Calculated properties

With r²SCAN+rVV10, we obtain for Ti₃AlC (100) [Pm-3m]/AgAlO₂ (10-10) [P6₃/mmc] a closest atomic contact across the interface of 1.90 Å and an interface dipole potential of -0.93 eV. Calculations on orthorhombic ZrTi₂As (space group Cmcm) with r²SCAN yield a Ti quadrupolar coupling magnitude of 11.7 MHz, a max. NQR freq. (Ti) of 2.32 MHz, a principal EFG component V_zz at the As site of -1.73 ×10²¹ V/m², an electric field gradient asymmetry η at the arsenic nucleus of 0.55, an As quadrupolar coupling magnitude of 13.0 MHz and a max. NQR freq. (As) of 6.83 MHz. Calculations on holes in orthorhombic CsYCdSe₃ (space group Cmcm) with HSE06 with spin–orbit coupling yield a thermoelectric power at 600 K and a carrier density of 1e+18 cm⁻³ of 603 μV K⁻¹, a thermoelectric power at 600 K and a carrier density of 1e+19 cm⁻³ of 406 μV K⁻¹, a thermoelectric power at 600 K and a carrier density of 1e+20 cm⁻³ of 220 μV K⁻¹ and a thermoelectric power at 600 K and a carrier density of 1e+21 cm⁻³ of 71 μV K⁻¹. With r²SCAN, we obtain for hexagonal CeRh₆Ge₄ (space group P-6m2) a total magnetic moment per atom of 0.00 μB/atom. With r²SCAN, we obtain for tetragonal Ba₃Rh₄Ge₁₆ (space group I4/mmm) an unscreened free-electron (Drude) plasma energy of 3.10 eV, a smallest principal Drude plasma energy ħω_p of 2.52 eV, a percentage of solar radiation absorbed by an opaque slab of 43 %, a visible light transmission (VLT) through a 10 nm film of 22 % and an average interband dielectric loss factor ε″ over the 800–2500 nm band of 36. With HSE06, we obtain for rhombohedral LuAlF₆ (space group R-3) a calculated min. direct gap of 9.82 eV. Calculations on tetragonal ordered Mg₀.₅Zn₀.₅Se (space group P-4m2) (sheared by +2.25% between the [100] and [001] axes) with PET-MAD-S 1.6 (machine-learned potential) yield a strain energy per atom of 1.399 meV atom⁻¹ and a shear stress σ_s of 0.754 GPa. With rev-vdW-DF2, we obtain for trigonal V₂RhS₄Se₂ (space group P3m1) a density of electronic states g(E) within roughly 0.2 eV on either side of the Fermi level of 0.632 states/eV per atom, a degree of spin polarisation around E_F of -31.91 % and a maximum spin magnetic moment on a single atom of 0.712 μ_B. With r²SCAN, we obtain for rhombohedral TmAu₃Al₇ (space group R-3c) a temperature coefficient of resistivity at 300 K of 0.38 % per K, an electrical resistivity at 77 K of 2.5 micro-ohm cm, a lowest 8 nm nanowire resistivity among the three axes at 300 K of 36 micro-ohm cm, a current-weighted MFP at 300 K of 16 nm, a Drude lifetime τ_D at T = 300 K of 21 fs and a carrier thermal conductivity at 300 K according to the Wiedemann–Franz law of 40 W/m·K. Calculations on 8H perovskite NaBa₄Ru₃O₁₂ with r²SCAN yield an energy separation to the next valence band of the same spin of 0.00 eV. Calculations on monoclinic Li₂Mn₂Br₇ (space group C2/m) with r²SCAN+U+rVV10 yield a calculated bandgap energy of 0.52 eV. Calculations on Lu4PdGa12 (space group Im-3m) with r²SCAN yield a resistivity ρ at 300 K of 26.0 micro-ohm cm. With PBEsol, we obtain for NaAg3TiSe4 (space group P-43m) a frequency of the lowest Γ-point optical mode (negative values denote imaginary frequencies) of 34.19 1/cm, an average electronic part of the relative permittivity of 6.299, an orientationally averaged refractive index in the long-wavelength limit of 2.510 and a n_e − n_o of 0.000. Calculations on electrons in the conduction band of orthorhombic Rb₂Li₁₄Pb₃O₁₄ (space group Immm) with r²SCAN with spin–orbit coupling yield a thermoelectric power at 900 K and a carrier density of 1e+18 cm⁻³ of -574 μV K⁻¹, a thermoelectric power at 900 K and a carrier density of 1e+19 cm⁻³ of -377 μV K⁻¹, a thermoelectric power at 900 K and a carrier density of 1e+20 cm⁻³ of -191 μV K⁻¹ and a thermoelectric power at 900 K and a carrier density of 1e+21 cm⁻³ of -54 μV K⁻¹. With r²SCAN, we obtain for trigonal ordered Mg₀.₂₅Zn₀.₇₅S₀.₇₅Te₀.₂₅ (space group P3m1) a frequency of the lowest Γ-point optical mode (negative values denote imaginary frequencies) of 40.35 1/cm. With r²SCAN, we obtain for orthorhombic Mg₂Rh₅B₄ (space group Fmmm) an unscreened free-electron (Drude) plasma energy of 3.62 eV, a smallest principal Drude plasma energy ħω_p of 2.93 eV, a first (lowest) plasmon energy of 17.49 eV, a −ε_1/ε_2 at 633 nm of 0.00, a percentage of solar radiation absorbed by an opaque slab of 48 % and a visible light transmission (VLT) through a 10 nm film of 30 %. With rVV10, we obtain for orthorhombic GdPt (space group Pnma) an average volume per atom of 23.4 Å3/atom. Measurements on it find a volume of 22.25 Å³/atom (diffraction). With HSE06 with spin–orbit coupling, we obtain for the Mg₀.₁₈₇₅Cd₀.₀₆₂₅Zn₀.₇₅O–Mg₀.₃₁₂₅Cd₀.₀₆₂₅Zn₀.₆₂₅O heterointerface, pseudomorphic on In₀.₃₁₂₅Ga₀.₆₈₇₅N(0001) (remark: this method failed a lab check: barrier for holes) a VBM of Mg₀.₁₈₇₅Cd₀.₀₆₂₅Zn₀.₇₅O relative to Mg₀.₃₁₂₅Cd₀.₀₆₂₅Zn₀.₆₂₅O of -0.00165 eV. Calculations on a random solid solution of ZrGeSi (space group Cmcm) with r²SCAN yield an average volume per atom of 17.5 Å3/atom. With r²SCAN, we obtain for monoclinic LiRuO₃ (space group C2/c) an average volume per atom of 11.0 Å3/atom. Calculations on L12 TaRh₃ (-2.4% [110] uniaxial strain) with PBEsol yield a frequency of the lowest Γ-point optical mode (negative values denote imaginary frequencies) of 129.5 1/cm. With r²SCAN, we obtain for monoclinic Ag₂LuGaSe₂Te₂ (space group C2) an average volume per atom of 30.0 Å3/atom. Calculations on MnCr2VO8 (space group Cmmm) with r²SCAN+U yield a maximum ρλ over the transport axes of 56.8 ×10⁻¹⁶ Ω m² and a spin polarization P of the electric current of 100 %. With r²SCAN, we obtain for amorphous Fe₀.₈₇Zr₀.₁₃ (remark: a learned potential made the glass) a harmonic vibrational heat capacity per unit mass at 100 K of 0.237 kJ/(kg K), a harmonic vibrational heat capacity per unit mass at 150 K of 0.314 kJ/(kg K), a harmonic vibrational heat capacity per unit mass at 200 K of 0.351 kJ/(kg K), a harmonic vibrational heat capacity per unit mass at 250 K of 0.371 kJ/(kg K), a harmonic vibrational heat capacity per unit mass at 300 K of 0.383 kJ/(kg K) and a harmonic vibrational heat capacity per unit mass at 400 K of 0.396 kJ/(kg K). Calculations on orthorhombic V₂FeGe (011) (space group Ama2) (top layer VFeGe, then V) with r²SCAN yield a WF of 4.55 eV. Calculations on Cd15ReO8Te8 (space group C2) with r²SCANh yield a calculated bandgap energy of 0.00 eV. With r²SCAN, we obtain for trigonal MgGa₃Te₄ (space group P-3m1) a formation enthalpy of -0.55 eV atom⁻¹. With PET-MAD-S 1.6 (machine-learned potential), we obtain for orthorhombic Co₄ZrTaSi₄ (space group Cmmm) (biaxially strained by -0.8% in the (001) plane) an average volume per atom of 12.8 Å3/atom. Calculations on cubic NiIrCuGa (100) (space group F-43m) (top layer CuGa, then NiIr) with r²SCAN yield a WF of 3.68 eV. With HSE06, we obtain for triclinic Cs₂H₂SiP₄O₁₄ (001) (space group P-1) (top layer Cs, then O and O, from the bulk band edges) a surface EA of 0.05 eV. Calculations on tetragonal Pd₈Al (space group I4/mmm) with r²SCAN yield a principal EFG component V_zz at the Al site of 0.02 ×10²¹ V/m². Calculations on monoclinic SrNi₂F₈ (space group C2) with r²SCAN+U yield a barrier height for polarisation switching, upper bound of 218 meV atom⁻¹.